Computed values

KOH·2H2O (P4mm) was studied in r2SCAN+rVV10, quasi-harmonic to first order, at constant pressure, where its heat capacity at constant pressure at 300 K by r2SCAN equals 121.5 J/(mol K).
Within PET-OMAD-S (machine-learned potential), 2H-InCuO2 (P6_3/mmc, no. 194) is found to have a lowest optical phonon at the zone centre (negative if imaginary) of 31.65 cm⁻¹, a mean linear thermal expansion coefficient at 300 K of 2.333 10⁻⁶/K, a thermal expansion coefficient across the c axis at 300 K of -2.604 10⁻⁶/K, a thermal expansion coefficient along the c axis at 300 K of 12.21 10⁻⁶/K, a mean Grüneisen parameter at 300 K of 0.357 and a heat capacity at constant pressure at 300 K of 80.96 J/(mol K).
Within PBEsol, harmonic, at constant volume, MgErF5 (Immm, no. 71) is found to have a harmonic heat capacity at 298 K by PBEsol of 147.7 J/(mol K).
LaAgSb2 (P4/nmm) was studied in DFT (PBEsol), where its lowest optical phonon at the zone centre (negative if imaginary) equals 54.46 cm⁻¹, its mean linear thermal expansion coefficient at 300 K equals 13.64 10⁻⁶/K, its mean Grüneisen parameter at 300 K equals 1.763, its heat capacity at constant pressure at 300 K equals 100.40 J/(mol K) and its entropy at 298.15 K equals 176.56 J/(mol K). When it is measured, the linear thermal expansion coefficient is 15 10⁻⁶/K (single crystal, 300 K, capacitive dilatometry of Bud'ko et al.).
CuGeP2 (I-42d, no. 122) was studied in PET-OMAD-S (machine-learned potential), where its lowest optical phonon at the zone centre (negative if imaginary) equals 91.88 cm⁻¹, its mean linear thermal expansion coefficient at 300 K equals 4.576 10⁻⁶/K, its mean Grüneisen parameter at 300 K equals 0.622, its heat capacity at constant pressure at 300 K equals 88.72 J/(mol K) and its entropy at 298.15 K equals 112.48 J/(mol K).
Y2AsP (P4/mmm, no. 123) was studied in PET-OMAD-S (machine-learned potential), where its mean linear thermal expansion coefficient at 300 K equals 9.246 10⁻⁶/K, its mean Grüneisen parameter at 300 K equals 1.294, its heat capacity at constant pressure at 300 K equals 94.48 J/(mol K) and its entropy at 298.15 K equals 125.44 J/(mol K).
Within PET-OMAD-S (machine-learned potential), PbZnY (F-43m, no. 216) is found to have a lowest optical phonon at the zone centre (negative if imaginary) of 112.2 cm⁻¹, a mean linear thermal expansion coefficient at 300 K of 31.45 10⁻⁶/K, a mean Grüneisen parameter at 300 K of 3.140, a heat capacity at constant pressure at 300 K of 79.44 J/(mol K) and an entropy at 298.15 K of 140.16 J/(mol K).
SrAs (P-62m, no. 189) was studied in PET-OMAD-S (machine-learned potential), where its lowest optical phonon at the zone centre (negative if imaginary) equals 85.80 cm⁻¹, its mean linear thermal expansion coefficient at 300 K equals 15.71 10⁻⁶/K, its mean Grüneisen parameter at 300 K equals 1.428, its heat capacity at constant pressure at 300 K equals 49.34 J/(mol K) and its entropy at 298.15 K equals 80.94 J/(mol K).
YNaRb2Sb2 (P-4m2, no. 115) (temperature: 300) was studied in PET-MAD, anharmonic (SCPH), at 300 K, on a structure that the potential relaxed and DFT didn't, where its volume at 300 K by SCPH in a learned potential equals 38.43 Å³ per atom and its vibrational entropy at 300 K by SCPH in a learned potential equals 274.2 J/(mol K).
CaAg2Tl (Pmma) was studied in PET-MAD, harmonic, on a structure that the potential relaxed and DFT didn't, where its ratio of the lowest phonon gap's upper edge to its lower (1 if there is no gap) by a learned potential equals 1, its zero-point energy by a learned potential equals 18.0 meV per atom and its vibrational entropy at 298 K by a learned potential equals 190.0 J/(mol K).
Within DFT (PBEsol), cubic BaF2 is found to have a mean linear thermal expansion coefficient at 300 K of 18.00 10⁻⁶/K, a mean Grüneisen parameter at 300 K of 1.684, a heat capacity at constant pressure at 300 K of 71.64 J/(mol K) and an entropy at 298.15 K of 95.43 J/(mol K). When it is measured, the Grüneisen parameter is 1.8, the heat capacity is 71.21 J/(mol K) (fluorite, 298 K) and the standard entropy is 23.03 cal/(mol K) (298 K).
CaCl2 (C2/m) was studied in r2SCAN, harmonic, where its ratio of the lowest phonon gap's upper edge to its lower (1 if there is no gap) by r2SCAN equals 1, its zero-point energy by r2SCAN equals 28.2 meV per atom, its vibrational entropy at 298 K by r2SCAN equals 115.2 J/(mol K) and its harmonic heat capacity at 298 K by r2SCAN equals 70.8 J/(mol K). In the lab, CaCl2 (Pnnm) shows a heat capacity of 72.59 J/(mol K). In the lab, CaCl2 (hydrophilite, Pnnm) shows a standard entropy of 104.6 J/(mol K) (298.15 K).
Li4BrCl3 (Pm-3m) was studied in PET-OMAD-S (machine-learned potential), where its mean linear thermal expansion coefficient at 300 K equals 38.74 10⁻⁶/K, its mean Grüneisen parameter at 300 K equals 1.749, its heat capacity at constant pressure at 300 K equals 197.04 J/(mol K) and its entropy at 298.15 K equals 256.08 J/(mol K).
Within PBEsol, harmonic, In4Sb3Te (P-43m, no. 215) is found to have a ratio of the lowest phonon gap's upper edge to its lower (1 if there is no gap) by PBEsol of 1, a zero-point energy by PBEsol of 18.9 meV per atom and a vibrational entropy at 298 K by PBEsol of 383.2 J/(mol K).
Within r2SCAN+rVV10, quasi-harmonic to first order, at constant pressure, with the electrons' part, if any, RbOH (Cmc21) is found to have a heat capacity at constant pressure at 300 K by r2SCAN of 56.4 J/(mol K).
Within DFT (PBEsol), Ca3NSb (Pm-3m) is found to have a mean linear thermal expansion coefficient at 300 K of 12.62 10⁻⁶/K, a mean Grüneisen parameter at 300 K of 1.392, a heat capacity at constant pressure at 300 K of 115.15 J/(mol K) and an entropy at 298.15 K of 151.25 J/(mol K).
AlScSe3 (C2/m, no. 12) was studied in r2SCAN+rVV10, harmonic, where its ratio of the lowest phonon gap's upper edge to its lower (1 if there is no gap) by r2SCAN equals 1.06, its zero-point energy by r2SCAN equals 34.8 meV per atom and its vibrational entropy at 298 K by r2SCAN equals 164.5 J/(mol K).
Within PET-OMAD-S (machine-learned potential), rocksalt SrO (Fm-3m, no. 225) is found to have a mean linear thermal expansion coefficient at 300 K of 12.77 10⁻⁶/K, a mean Grüneisen parameter at 300 K of 1.515, a heat capacity at constant pressure at 300 K of 45.98 J/(mol K) and an entropy at 298.15 K of 56.48 J/(mol K). Measurements on it find a linear thermal expansion coefficient of 13.3 10⁻⁶/K (273 to 1473 K), a Grüneisen parameter of 1.74, a heat capacity of 10.8 cal/(mol K) (298 K) and a standard entropy of 54.4 J/(mol K) (298.15 K, evaluated compilation).
delta′-NbN (P63/mmc) was studied in r2SCAN, quasi-harmonic to first order, at constant pressure, with the electrons' part, if any, where its heat capacity at constant pressure at 300 K by r2SCAN equals 37.6 J/(mol K). As measured, NbN (phase not stated) has a heat capacity of 10.41 cal/(mol K) (293 K).
Within PET-MAD, harmonic, at constant volume, on a structure that the potential relaxed and DFT didn't, Pt3Th3Sb4 (I-43d, no. 220) is found to have a harmonic heat capacity at 298 K by a learned potential of 243 J/(mol K).
Hf2N (P-3m1, no. 164) was studied in PET-OMAD, quasi-harmonic to first order, at constant pressure (on a structure that the potential relaxed and DFT didn't), where its heat capacity at constant pressure at 300 K by a learned potential equals 64.8 J/(mol K).
Within a learned potential, harmonic, at constant volume, on a structure that the potential relaxed and DFT didn't, Ni2CsSb2 (C2/m, no. 12) is found to have a harmonic heat capacity at 298 K by a learned potential of 119.5 J/(mol K).
Ra2AcTaO6 (C2/m) was studied in PBEsol, harmonic, where its ratio of the lowest phonon gap's upper edge to its lower (1 if there is no gap) by PBEsol equals 1.14, its zero-point energy by PBEsol equals 45.3 meV per atom and its vibrational entropy at 298 K by PBEsol equals 311 J/(mol K).
AuCu3-type Sn3La was studied in PET-OMAD-S (machine-learned potential), where its lowest optical phonon at the zone centre (negative if imaginary) equals 49.95 cm⁻¹, its mean linear thermal expansion coefficient at 300 K equals 16.75 10⁻⁶/K, its mean Grüneisen parameter at 300 K equals 1.915, its heat capacity at constant pressure at 300 K equals 101.12 J/(mol K) and its entropy at 298.15 K equals 198.20 J/(mol K). Measurements on it find a linear thermal expansion coefficient of 18.8 10⁻⁶/K (293 K).